Computed values

In the lab, MgCO3 (R-3c) shows a highest zone-centre phonon of 1446 cm⁻¹ (single crystal, Raman). Within r2SCAN+rVV10, magnesite (MgCO3) in R-3c, no. 167 is found to have a frequency of the highest optical mode at q = 0 neglecting LO–TO splitting of 1460 cm-1, a dominant Raman peak position (120–400 cm⁻¹ window) of 344 cm-1, a Raman efficiency of the most intense line between 120 and 400 cm⁻¹ of 15.3 10⁻⁹ per cm and steradian, an integrated intensity of the strongest Raman peak between 120 and 400 cm⁻¹ relative to the whole spectrum of 23 % and a differential Raman cross-section per unit volume summed over all non-LO lines between 120 and 400 cm⁻¹ of 17.1 10⁻⁹ per cm and steradian.